Compound, Symmetry, Theory, Remark, K_0 [GPa], experiment
half-Heusler ZrFeTe, -, r²SCAN+rVV10, -, 152, -
CaZnGa2, Cmcm, r²SCAN, -, 59, -
In7TiAs8S32, I-4, r²SCAN+rVV10, -, 23, -
BiCoNb₃, "P2₁/m, No. 11", PET-OMat-S (machine-learned potential), -, 125, -
NiCaSr₂Ba, "P4/mmm, No. 123", r²SCAN, -, 19, -
Nb₂LaN₃, "Immm, No. 71", r²SCAN, -, 228, -
Al₂Ni₂CoTi, "Cmmm, No. 65", PET-OMat-S (machine-learned potential), -, 156, -
inverse Heusler Mn2FeAl, F-43m, HSE12, doubtful, 80, -
RhCrTaTi, "P4mm, No. 99", r²SCAN, -, 218, -
LiNiPO4, Cmcm, r²SCAN+U, -, 134, "LiNiPO4 (Pnma): bulk modulus = 94 GPa (powder, synchrotron XRD in a diamond anvil cell to 39.7 GPa)"
TlPtHfLi, "F-43m, No. 216", HSE06, -, 139, -
Ta11W, Cmmm, r²SCAN, -, 209, -